{"compound": "zinc-blende BP", "space_group": "F-43m", "system": "-1.5% uniaxial strain along [110]", "method": "GW (G0W0 from PBE)", "calculated minimum direct band gap [eV]": 4.078, "experiment": "BP (F-43m): smallest direct gap = 4.25 eV (film, photo- and electroreflectance)"}
{"compound": "rock salt magnesium selenide", "method": "r²SCAN", "volume [A^3/atom]": 20.4}
{"compound": "Y2ZnCu", "space_group": "Fm-3m, cubic", "method": "r²SCAN", "remark": "doubtful: it includes the strain energy of another functional's geometry", "mixing enthalpy with respect to Pm-3m YZn and Pm-3m YCu [meV atom⁻¹]": 10.25}
{"compound": "MoSTe", "system": "atomically thin sheet, bilayer, 0° twist, S at the hollow site", "method": "DFT-LDA", "interlayer binding energy E_b of the two sheets [J/m2]": 0.213}
{"compound": "Pm2SnI2", "space_group": "R-3m", "method": "optB86b-vdW", "E_f [eV atom⁻¹]": -1.16}
{"compound": "K2RuCl6", "space_group": "Fm-3m", "method": "GGA-PBE", "mass density [g/cm³]": 2.64, "energy relative to competing phases [meV atom⁻¹]": -63, "energy of cohesion [eV atom⁻¹]": 3.15, "electronic density of states at the Fermi level N(E_F) [per eV per atom]": 0.86, "experiment": "density = 2.782 g/cm³"}
{"compound": "AlIn3", "space_group": "I4/mmm", "method": "rSCAN", "D(E) averaged from about 0.4 eV below to about 0.4 eV above E_F [states/eV per atom]": 0.410}
{"compound": "rock salt potassium iodide", "system": "at the lattice parameters of RbI", "method": "GGA-PBEsol", "mean nearest-neighbour (NN) spacing [Å]": 3.647, "average of the 6 shortest interatomic distances from the K site [Å]": 3.647}
{"compound": "β-tin monosulfide", "space_group": "Cmcm, orthorhombic", "system": "-1.2% uniaxial deformation along [001]", "method": "rev-vdW-DF2", "calculated band-gap energy [eV]": 0.19, "experiment": "unstrained SnS (orthorhombic (GeS-type, Pnma)): band gap = 1.09 eV (single crystal, 300 K, optical absorption)"}
{"compound": "CrVCl4", "space_group": "C2/c, monoclinic", "method": "a study of an altermagnet's splitting in HSE06 (with r2SCAN+U+rVV10's k-mesh correction)", "average altermagnetic spin splitting (HSE06) [eV]": 0.034}
{"compound": "ordered In0.5Al0.5N", "space_group": "P3m1, trigonal", "system": "(0001) biaxial strain, ε = +1.6%", "method": "PBEsol on HSE06 bands + spin-orbit coupling", "isotropically averaged electron mobility μ_e at room temperature [cm²/Vs]": 922.8, "mean μ_e in the strained plane at room temperature [cm²/Vs]": 927.1, "out-of-plane electron mobility at room temperature under in-plane strain [cm²/Vs]": 914.1, "orientation-averaged mobility of holes at room temperature [cm²/Vs]": 34.59, "⟨μ_h⟩ in the strained plane (300 K) [cm²/Vs]": 43.60, "mobility of holes along the normal to the strained plane at room temperature [cm²/Vs]": 16.56}
{"compound": "NiAs-type titanium monosulfide", "method": "DFT-LDA", "volume [A^3/atom]": 14.0, "experiment": "volume = 15.18 Å³/atom (diffraction)"}
{"compound": "CuTiS2", "space_group": "P63mc", "method": "r2SCAN+rVV10", "calculated band-gap energy [eV]": 0.00}
{"compound": "FeSc2CrN4", "space_group": "C2, monoclinic", "method": "HSE06+D3", "calculated band-gap energy [eV]": 1.52}
{"compound": "ScGaO3", "space_group": "C2/m, monoclinic", "system": "(100) facet, 6.3-Å-thick slab", "method": "GGA-PBEsol", "conduction band minimum below the vacuum level [eV]": 3.01}
{"compound": "PtZnGe", "space_group": "Pnma, orthorhombic", "method": "r²SCAN", "net spin moment [μB/atom]": 0.00}
{"compound": "CsRb4AgAu4", "space_group": "P4/mmm, tetragonal", "method": "r²SCAN", "E_f [eV atom⁻¹]": -0.22}
{"compound": "Ti2Zn4O", "space_group": "P-3m1, trigonal", "method": "HSE", "calculated band-gap energy [eV]": 0.00}
{"compound": "CsNa2Sb", "space_group": "P-3m1, trigonal", "method": "r2SCAN+rVV10", "calculated smallest valence-to-conduction band separation at the same k-point [eV]": 0.94}
{"compound": "Ta2ZnGa2Al3", "space_group": "P-4m2, tetragonal", "method": "r²SCAN", "volume [A^3/atom]": 15.4}
{"compound": "RbAg4Br5", "space_group": "I-4, tetragonal", "method": "r2SCAN+rVV10", "volume [A^3/atom]": 30.4}
{"compound": "ordered Cd0.125Hg0.375Zn0.5Se", "space_group": "R3m, rhombohedral", "method": "MACE-MPA-0 (machine-learned potential)", "Debye temperature (elastic) [K]": 182.8}
{"compound": "LiOH·H2O", "space_group": "Pmc21, orthorhombic", "method": "r2SCAN+rVV10", "calculated smallest valence-to-conduction band separation at the same k-point [eV]": 5.53}
{"compound": "FeTaO4", "space_group": "P-421m", "method": "r2SCAN+rVV10", "transport spin polarization for the optimal current direction [%]": 0.0, "max. AM spin splitting [eV]": 0.00, "avg. altermagnetic splitting ΔE_avg [eV]": 0.000, "stabilization energy of the best altermagnetic state over the best non-altermagnetic state [meV per magnetic atom]": -2.1}
{"compound": "Rb2PaTaSe6", "space_group": "P63/mmc, hexagonal", "method": "r2SCAN+rVV10", "E_f [eV atom⁻¹]": -1.32}
{"compound": "ordered Sr0.25Ca0.75S", "space_group": "Cmmm, orthorhombic", "method": "HSEsol", "volume [A^3/atom]": 23.5}
{"compound": "Cs2AuCl4", "space_group": "Cmmm, orthorhombic", "method": "HSE", "E_f [eV atom⁻¹]": -1.38}
{"compound": "alpha-Sn", "space_group": "Fd-3m", "method": "GGA-PBE", "D(E) averaged from about 0.4 eV below to about 0.4 eV above E_F [states/eV per atom]": 0.105}
{"compound": "ZrAuIn", "space_group": "F-43m, cubic", "method": "GGA-PBE", "volume [A^3/atom]": 23.0}
{"compound": "bismuth chloride", "space_group": "R-3, rhombohedral", "method": "HSE06+D3", "E_f [eV atom⁻¹]": -1.08, "experiment": "BiCl3 (phase not stated): formation enthalpy = -379.1 kJ/mol (298 K)"}
{"compound": "HfZrCN", "space_group": "P3m1, trigonal", "method": "GGA-PBEsol", "min. optical phonon freq. at Γ (imag. as negative) [1/cm]": 162.3, "phonon-induced electrical resistivity parallel to the basal plane at room temperature [uOhm cm]": 34.89, "phonon-limited resistivity along the c axis at room temperature [uOhm cm]": 17.79, "λ": 0.511, "electron mean free path (EMFP) at room temperature [nm]": 5.994}
{"compound": "LiHoO2", "space_group": "I41/amd, tetragonal", "method": "optB86b-vdW", "E_f [eV atom⁻¹]": -3.10}